DFT results

[r²SCAN+rVV10] melt-quenched amorphous Zr0.46Zn0.3Hf0.14Ta0.1O1.75 (remark: a learned potential made the glass): volumetric mass density = 6.50 g/cm^3
[r2SCAN meta-GGA] Mg3Ga8 [Immm, No. 71]: D(E_F) = 0.30 per eV per atom
[HSE06 hybrid DFT] LiCa2NpSe4 [P2/m, No. 10]: computed band-gap energy = 1.19 eV
[r²SCAN+rVV10 with HSE06 band edges] orthorhombic Nb3B4(001) on top of hexagonal AlN(10-10) (remark: this method failed a lab check: a barrier's change between two metals on one substrate): n-type Schottky barrier = 2.14 eV, p-type Schottky barrier = 3.50 eV
[DFT (PBEsol)] chalcopyrite silver indium telluride, external pressure of 1 GPa: min. optical phonon freq. at Γ (imag. as negative) = 26.93 1/cm
[r²SCAN+rVV10] 2H-SnS2 [P-3m1]: crystal density = 4.39 g/cm^3, energy relative to the most stable decomposition products = -86 meV/atom, cohesive energy E_c = 3.73 eV/atom; vs experiment: density = 4.5 g/cm³ (hexagonal), cohesive energy = 3.49 eV per atom (heats of formation)
[DFT (PBEsol)] Mg3Cd3Zn2S8 [P-4, No. 81], substitutional Li impurity at the Mg site (site 1 of 2), substituted fraction x = 1/6: energy of substitution = 1.87 eV
[r2SCAN meta-GGA] RhIn3 [P42/mnm, No. 136], under biaxial strain of +0.75% in the (110) plane: a = 7.047 Å, lattice constant c = 7.241 Å, crystal density = 8.264 g/cm^3, average distance from each atom to its closest neighbor = 2.668 Å, shortest bond length from In to its first coordination sphere = 2.649 Å, distance from indium to the furthest atom in its first coordination sphere = 2.791 Å; vs experiment: unstrained RhIn3 (P42/mnm): a = 6.983, c = 7.111 Å (single crystal, single-crystal XRD)
[r2SCAN meta-GGA] Zr3TiAl8 [R3m, No. 160]: resistivity–mean free path product along the worst axis = 65.9 ×10⁻¹⁶ Ω m²
[r2SCAN meta-GGA] K8I3Br4Cl [R-3m, No. 166]: non-SOC r2SCAN band gap = 4.65 eV
[r2SCAN meta-GGA] Zn3BeAl8O16 [I-42d, No. 122], H at an interstitial site: binding energy (BE) of one additional H atom = -3.08 eV, excess volume of the cell with one added H atom over the pristine cell = 3.1 Å³, total magnetic moment of the cell with one extra H atom relative to the pristine cell = 1 μB
[r²SCAN with spin–orbit coupling] La3ReO8 [Cmcm], electrons: 300 K Seebeck coefficient when doped to 1e+18 carriers per cubic centimeter = -671 uV/K, 300 K Seebeck coefficient when doped to 1e+19 carriers per cubic centimeter = -473 uV/K, 300 K Seebeck coefficient when doped to 1e+20 carriers per cubic centimeter = -276 uV/K, 300 K Seebeck coefficient when doped to 1e+21 carriers per cubic centimeter = -91 uV/K
[RPA@r²SCAN] Mg3GeO [Pm-3m]: enthalpy of formation = -1.24 eV/atom
[HSE06 hybrid DFT] Sc2SnO2 [I4/mmm, No. 139]: computed band-gap energy = 0.00 eV
[r²SCAN+rVV10 shifted to the HSE06 gap] C12H16MgO8 [P21/c]: direct absorption onset at α = 1 μm⁻¹ = 4.66 eV, computed onset energy in excess of the band gap E_g = 0.04 eV, direct absorption onset at α = 10 μm⁻¹ = 4.66 eV, coefficient of direct absorption for 589 nm light = 0.00 per μm, maximum theoretical PV efficiency for a 0.5-micrometer-thick absorber (direct absorption only) = 0.0 %
[DFT-LDA] LiZrPd2 [P63/mmc]: enthalpy of formation = -0.62 eV/atom
[r2SCAN meta-GGA] Ca7Cu17O24 [Pm]: elastic tensor component C44 = 81.4 GPa, elastic tensor component C55 = 22.1 GPa, elastic tensor component C66 = 26.8 GPa, elastic tensor component C15 = 2.5 GPa, elastic tensor component C25 = 2.2 GPa, elastic tensor component C35 = 5.0 GPa
[r2SCAN meta-GGA] Mg2ZnWN4 [I-42m, No. 121]: Fröhlich α (electrons) = 1.05, conduction-band polaron binding energy = 81 meV, electron effective mass including polaronic renormalisation = 0.68 m₀, mean polar LO phonon energy = 75 meV
[r2SCAN meta-GGA] NdAu3In3 (013) surface [Pmmn, No. 59]: E_vac − E_F = 4.09 eV
[r2SCAN meta-GGA] Ca2Ag3F8 [C2/m, No. 12]: d ln μ/d ln V of the magnetic moment μ = 0.18, modulus of hydrostatic compression = 65.0 GPa
[r²SCAN with spin–orbit coupling] spinel Y2ZnSe4, holes (remark: The undoped crystal's own electrons and holes change the coefficient by 10 μV/K or more up to 10¹⁸ per cm³ at 600 K and up to 10¹⁹ at 900 K, and the second set's often at heavier doping and lower temperature too. Those values, of which some even have their sign reversed, hang on the gap, and on giving electrons and holes the same relaxation time. r2SCAN usually makes a gap too narrow. HSE06 gives these bands a gap of 0.91 eV): 600 K Seebeck coefficient when doped to 1e+18 carriers per cubic centimeter = 469 uV/K, 600 K Seebeck coefficient when doped to 1e+19 carriers per cubic centimeter = 395 uV/K, 600 K Seebeck coefficient when doped to 1e+20 carriers per cubic centimeter = 208 uV/K, 600 K Seebeck coefficient when doped to 1e+21 carriers per cubic centimeter = 74 uV/K
[r²SCAN+rVV10 shifted to the HSE06 gap] Rb4BeBr6 [Cm, No. 8]: index of refraction at 25° to the a-axis for a wavelength of 589 nm = 1.68, b-axis refractive index at 589 nm = 1.68, principal index of refraction at λ = 589 nm with vibration direction 56° from c = 1.69
[r2SCAN meta-GGA] YbCuBi [P63/mmc, No. 194] (remark: metallic, and in good metals electrons carry most of the heat): ratio of bulk modulus to shear modulus = 1.86, P-wave velocity V_P = 2.98 km/s, transverse speed of sound = 1.67 km/s, v_m = 1.86 km/s, T_Debye = 192 K, κ_L,min = 0.43 W/(m·K)
[r2SCAN meta-GGA] MgThUO6 [P-31c, No. 163]: energy above hull (E_hull) = 77 meV/atom, cohesive energy E_c = 6.81 eV/atom, crystal density = 7.68 g/cm^3, spin-orbit-corrected formation energy per atom = -3.493 eV/atom